Y2VIr3 intermetallic (R-3m) by DFT (r2SCAN) → plasma energy ħω_p along a 4.3 eV, c-axis plasma frequency 5.3 eV
BaNi2P2 (I4/mmm) by DFT (r2SCAN) → ω_p 5.0 eV, rms Fermi velocity √⟨v_F²⟩ 0.52 ×10⁶ m/s, N(E_F) for both spins 0.65 per eV per atom, Eliashberg coupling constant λ 0.65, transport electron-phonon coupling constant 0.74, median phonon energy weighted by α_tr²F(ω)/ω 14 meV
B20 SiTc by DFT (r2SCAN) → ω_p 3.2 eV, rms Fermi velocity √⟨v_F²⟩ 0.28 ×10⁶ m/s, ħω_ln 21 meV, Allen–Dynes root-mean-square phonon frequency ω_2 25 meV, Eliashberg function moment 2∫ω α²F(ω) dω 370 meV², phonon energy at 50% of the integrated e-ph coupling strength λ 21 meV
Mg2Pd intermetallic (Fd-3m) by DFT (r2SCAN) → ω_p 4.4 eV, rms Fermi velocity √⟨v_F²⟩ 0.60 ×10⁶ m/s, N(E_F) for both spins 0.37 per eV per atom, Eliashberg coupling constant λ 0.27, transport electron-phonon coupling constant 0.28, median phonon energy weighted by α_tr²F(ω)/ω 13 meV
NbB2 (I41/amd) by DFT (r2SCAN) → ω_p 8.2 eV, rms Fermi velocity √⟨v_F²⟩ 0.85 ×10⁶ m/s, N(E_F) for both spins 0.33 per eV per atom, Eliashberg coupling constant λ 0.69, transport electron-phonon coupling constant 0.69, median phonon energy weighted by α_tr²F(ω)/ω 26 meV [experimental value: NbB2 (P6/mmm): electron–phonon coupling constant = 0.36 (polycrystal, by McMillan's formula, McMillan formula from calorimetric Tc and Debye temperature)]
palladium telluride Pd3Te2 (Cmcm) by DFT (r2SCAN) → ω_p 4.8 eV, rms Fermi velocity √⟨v_F²⟩ 0.58 ×10⁶ m/s, ħω_ln 8.7 meV, Allen–Dynes root-mean-square phonon frequency ω_2 10 meV, Eliashberg function moment 2∫ω α²F(ω) dω 81 meV², phonon energy at 50% of the integrated e-ph coupling strength λ 8.7 meV
Y2PdCuGa4 intermetallic (Amm2) by DFT (r2SCAN) → ω_p 3.3 eV, rms Fermi velocity √⟨v_F²⟩ 0.52 ×10⁶ m/s, N(E_F) for both spins 0.28 per eV per atom, Eliashberg coupling constant λ 0.30, transport electron-phonon coupling constant 0.30, median phonon energy weighted by α_tr²F(ω)/ω 14 meV
Tb2Pd2In (P4/mbm) by DFT (r2SCAN) → plasma energy ħω_p along a 3.4 eV, c-axis plasma frequency 4.4 eV
Rh2ZrIn (I4/mmm) by DFT (r2SCAN) → plasma energy ħω_p along a 1.9 eV, c-axis plasma frequency 7.4 eV
CaMg2Zn9 intermetallic (R-3m) by DFT (r2SCAN) → ω_p 5.2 eV, rms Fermi velocity √⟨v_F²⟩ 0.79 ×10⁶ m/s, N(E_F) for both spins 0.27 per eV per atom, Eliashberg coupling constant λ 0.36, transport electron-phonon coupling constant 0.35, median phonon energy weighted by α_tr²F(ω)/ω 15 meV
C14 Laves phase CsNa2 (P63/mmc) by DFT (r2SCAN) → ω_p 2.8 eV, rms Fermi velocity √⟨v_F²⟩ 0.55 ×10⁶ m/s, N(E_F) for both spins 0.56 per eV per atom, Eliashberg coupling constant λ 0.23, transport electron-phonon coupling constant 0.22, median phonon energy weighted by α_tr²F(ω)/ω 9.4 meV
AsLa5Te4 (I4/mmm) by DFT (r2SCAN) → ω_p 3.9 eV, rms Fermi velocity √⟨v_F²⟩ 0.58 ×10⁶ m/s, ħω_ln 9.8 meV, Allen–Dynes root-mean-square phonon frequency ω_2 11 meV, Eliashberg function moment 2∫ω α²F(ω) dω 47 meV², phonon energy at 50% of the integrated e-ph coupling strength λ 9.9 meV
Li2AgPb intermetallic (F-43m) by PBEsol with spin–orbit coupling → ω_p 5.7 eV, rms Fermi velocity √⟨v_F²⟩ 0.91 ×10⁶ m/s, N(E_F) for both spins 0.27 per eV per atom, Eliashberg coupling constant λ 0.48, transport electron-phonon coupling constant 0.46, median phonon energy weighted by α_tr²F(ω)/ω 7.2 meV
Mg2IrAg2 intermetallic (I4/mmm) by PBEsol with spin–orbit coupling → ω_p 5.7 eV, rms Fermi velocity √⟨v_F²⟩ 0.83 ×10⁶ m/s, N(E_F) for both spins 0.30 per eV per atom, Eliashberg coupling constant λ 0.22, transport electron-phonon coupling constant 0.23, median phonon energy weighted by α_tr²F(ω)/ω 9.9 meV
dimolybdenum carbide (R-3m) by DFT (r2SCAN) → plasma energy ħω_p along a 6.5 eV, c-axis plasma frequency 5.3 eV
L12 Ir3Sc by DFT (r2SCAN) → ω_p 6.4 eV, rms Fermi velocity √⟨v_F²⟩ 0.45 ×10⁶ m/s, ħω_ln 15 meV, Allen–Dynes root-mean-square phonon frequency ω_2 16 meV, Eliashberg function moment 2∫ω α²F(ω) dω 230 meV², phonon energy at 50% of the integrated e-ph coupling strength λ 14 meV